Calculated properties

a-GeTeS (atomic ratio Ge:Te:S = 32:35:33) by r²SCAN+rVV10 (remark: a learned potential made the glass; its conductivities tend to be high) => minimum thermal conductivity κ_min at 300 K from the Cahill model 0.30 W/(m K), κ_min (Cahill-Pohl, high-T limit) 0.30 W/(m K), longitudinal wave velocity 2.48 km s⁻¹, transverse sound velocity 1.40 km s⁻¹
Cs2SnW3O12 (C2) by r2SCAN => ⟨V_Bader⟩(Cs) 36.4 Å3, ⟨V_Bader⟩(Sn) 9.7 Å3, ⟨V_Bader⟩(W) 8.8 Å3, ⟨V_Bader⟩(O) 14.4 Å3
PbC12N4H10Cl2 (P-1), n-type conduction by HSE06+SOC => S at carrier concentration 1e+18 cm⁻³ and T = 900 K -713 uV/K, S at carrier concentration 1e+19 cm⁻³ and T = 900 K -514 uV/K, S at carrier concentration 1e+20 cm⁻³ and T = 900 K -315 uV/K, S at carrier concentration 1e+21 cm⁻³ and T = 900 K -110 uV/K
Hg3Cd3Zn2S8 (R3m), temperature: 300 by Boltzmann equation in r²SCAN+rVV10 => directionally averaged lattice thermal conductivity κ_L at 300 K from the r2SCAN phonon BTE 1.12 W/(m K), r2SCAN BTE phonon thermal conductivity κ_ph in the direction of poorest heat conduction at 300 K 1.09 W/(m K), max/min LTC anisotropy at 300 K (DFT-r2SCAN + BTE) 1.05, r2SCAN+vdW average phonon linewidth-to-frequency ratio at 300 K 3.4 %, fractional contribution of intermode tunnelling to κ_ph at T = 300 K from the phonon Boltzmann equation in r2SCAN 14.10 %
interface between crystalline TaTiN2 and amorphous ZrO2, with 7 O/nm² at the interface by r2SCAN (remark: a learned potential made the glass) => work function of the separated electrode 6.562 eV
holmium tin oxide pyrochlore by HSE06 (remark: 4f levels left out) => computed electronic band gap 4.53 eV
ScAl3 (scandium trialuminide) (P63/mmc) by r2SCAN => E_form -0.43 eV per atom; vs lab value: ScAl3 (L12 ordered cubic, Pm-3m): formation enthalpy -174 kJ/mol (300 K)
Fr2Li3IBr4 (Cm) by PET-MAD-S 1.6+D3(BJ) (machine-learned potential) => E_form -1.91 eV per atom
Lu2Co2Pb (Cmmm) by r2SCAN => Co-site μ_spin magnitude (incl. SOC) 1.58 μB
Sm2EuBeO5 (P21/c) by r2SCAN => VB1–VB2 splitting in the spin channel of the VBM 0.00 eV
Ag2InGaO4 (P-3m1) by r2SCAN (remark: without LO-TO splitting) => highest-frequency Γ mode without LO–TO splitting 670 cm⁻¹
CuCr3(PO4)4 (Pm) by r²SCAN+U => B_0 84 GPa